Simulation summary

1. MnRhAl2 in P4/mmm: r2SCAN meta-GGA heat of formation -0.71 eV atom⁻¹
2. potassium peroxodicarbonate (KCO<sub>3</sub>) in R-3c: HISS min. optical phonon freq. at Γ (imag. as negative) 65.05 cm^-1
3. Y3CuAl5 in P-62m: r2SCAN meta-GGA avg. Im ε<sub>inter</sub> for λ from 800 to 2500 nm 30
4. MgPd<sub>6</sub>Ag<sub>5</sub>(010) slab in Cmmm, t<sub>film</sub> = 12.0 Å: MS0 electron work function 4.68 eV
5. Sr2MgBiP in Cmc21: r²SCAN+rVV10 electric field gradient V<sub>zz</sub> at Mg 0.92 ×10²¹ V/m², Mg-site field-gradient asymmetry parameter 0.12, Mg quadrupolar coupling magnitude 4.45 MHz, Mg NQR frequency ν<sub>NQR</sub> (highest line) 1.33 MHz, electric field gradient V<sub>zz</sub> at Bi 18.9 ×10²¹ V/m², Bi-site field-gradient asymmetry parameter 0.85
6. Mn<sub>2</sub>SnAl in P4/mmm: PBEsol+DMFT maximum PM-phase persistent d-shell moment 2.165 Bohr magnetons, largest instantaneous d-shell magnetic moment 2.721 Bohr magnetons
7. YCu<sub>2</sub>Sb<sub>2</sub>(010) slab in Cmcm: r²SCAN+rVV10 (remark: perhaps lowered by a distortion) surface energy σ 1.04 J/m^2
8. BaNiS2 in P4/nmm: HSE06 hybrid DFT minimum electron effective mass m*<sub>e</sub>,min over all directions 0.90 m0, largest principal electron effective mass 1.6 m0, density of states effective mass for electrons 2.4 m0, effective DOS N<sub>c</sub> (T = 300 K) 9.6e+19 cm^-3, effective mass (holes) 0.48 m0, m<sub>h</sub>* in the lightest direction 0.32 m0
9. CrP<sub>2</sub>O<sub>7</sub> in P2<sub>1</sub>: r²SCAN+U 11 component of the elastic stiffness tensor in Voigt notation 183 GPa, 12 component of the elastic stiffness tensor in Voigt notation 34.2 GPa, 13 component of the elastic stiffness tensor in Voigt notation 46.9 GPa, 22 component of the elastic stiffness tensor in Voigt notation 112 GPa, 23 component of the elastic stiffness tensor in Voigt notation 67.7 GPa, 33 component of the elastic stiffness tensor in Voigt notation 114 GPa
10. beta-antimony dioxide, free holes: r²SCAN + SOC maximum PF/τ at room temperature 11 ×10¹⁰ W/(m K² s), maximum PF/τ at 600 K 22 ×10¹⁰ W/(m K² s), maximum PF/τ at 900 K 28 ×10¹⁰ W/(m K² s)
11. RbCd<sub>4</sub>As<sub>3</sub> in R-3m, conduction electrons: r²SCAN + SOC (remark: The undoped crystal's own electrons and holes change the coefficient by 10 μV/K or more up to 10¹⁹ per cm³ at 300 K, up to 10¹⁹ at 600 K and up to 10¹⁹ at 900 K, and the second set's often at heavier doping and lower temperature too. Those values hang on the gap, and on giving electrons and holes the same relaxation time. r2SCAN usually makes a gap too narrow) Seebeck coefficient at room temperature and a carrier concentration of 1e+18 cm⁻³ -103 μV/K, Seebeck coefficient at room temperature and a carrier concentration of 1e+19 cm⁻³ -121 μV/K, Seebeck coefficient at room temperature and a carrier concentration of 1e+20 cm⁻³ -19 μV/K
12. KLiO in Cmce: r2SCAN meta-GGA phonon cutoff frequency 702 cm^-1, highest longitudinal-optic mode frequency at the Brillouin zone centre 694 cm^-1, average phonon frequency 303 cm^-1, first-moment Debye temperature 581 K, width of the widest forbidden frequency range between phonon bands 37 cm^-1, energy of zero-point lattice vibrations 56.3 meV per atom
13. Ba<sub>2</sub>MnI<sub>6</sub> in P2<sub>1</sub>/c: r²SCAN+U+rVV10 compression modulus 21 GPa
14. TaAgZn<sub>2</sub> in P4/mmm: r2SCAN meta-GGA Ta-5d N(E<sub>F</sub>) per eV per Ta atom 0.66, Ag-4d N(E<sub>F</sub>) per eV per Ag atom 0.035, Zn-3d N(E<sub>F</sub>) per eV per Zn atom 0.011
15. Bi<sub>2</sub>Hg<sub>3</sub>S<sub>2</sub>Cl<sub>8</sub> in C2/m, free holes: r²SCAN + SOC maximum PF/τ at room temperature 11 ×10¹⁰ W/(m K² s), maximum PF/τ at 600 K 12 ×10¹⁰ W/(m K² s), maximum PF/τ at 900 K 13 ×10¹⁰ W/(m K² s)
16. YNi8Si3 in C2/c: r2SCAN meta-GGA worst-axis ρ<sub>0λ</sub> 21.6 ×10⁻¹⁶ Ω m²
17. ordered CaS<sub>0.8</sub>Se<sub>0.2</sub>(110) slab in C2/m, t<sub>film</sub> = 7.6 Å: DFT (PBEsol) surface energy σ 1.11 J/m^2
18. Cu3Sn in I4/mmm: r2SCAN meta-GGA compression modulus 127 GPa; vs measured: Cu3Sn (Pmmn): bulk modulus 113.8 GPa (ultrasonic pulse-echo)
19. Pd2ZnAl4 in P4/mmm: r2SCAN meta-GGA electric field gradient V<sub>zz</sub> at Zn 3.02 ×10²¹ V/m², Zn-site field-gradient asymmetry parameter 0.00, Zn quadrupolar coupling magnitude 8.91 MHz, Zn NQR frequency ν<sub>NQR</sub> (highest line) 2.67 MHz, electric field gradient V<sub>zz</sub> at Al -1.19 ×10²¹ V/m², Al-site field-gradient asymmetry parameter 0.94
20. Ca<sub>3</sub>Zn<sub>2</sub>Ge<sub>3</sub> in Cmcm: r2SCAN meta-GGA mass per unit volume 4.54 g/cm^3, energy above the convex hull of competing phases 49 meV per atom, energy of cohesion 3.22 eV atom⁻¹, electronic density of states at the Fermi level N(E<sub>F</sub>) 0.08 per eV per atom
21. Na2ThF6 in Immm: DFT (PBEsol) elastic Debye temperature θ<sub>D</sub> 280.1 K
22. Ga<sub>7</sub>BN<sub>8</sub> in Cm, N monovacancy, Wyckoff position 4b at (0.08, 0.28, 0.53): DD-RSH-CAM (remark: further charges may be stable) (2+/+) level relative to the valence band maximum 0.75 eV, (2+/+) level's depth below the conduction band minimum 3.10 eV
23. Sc<sub>2</sub>PtZn<sub>16</sub> in R3m: r2SCAN meta-GGA V/N 14.9 Å^3/atom
24. Mg5Al2 in C2/m: r2SCAN meta-GGA DOS(E<sub>F</sub>) 0.36 per eV per atom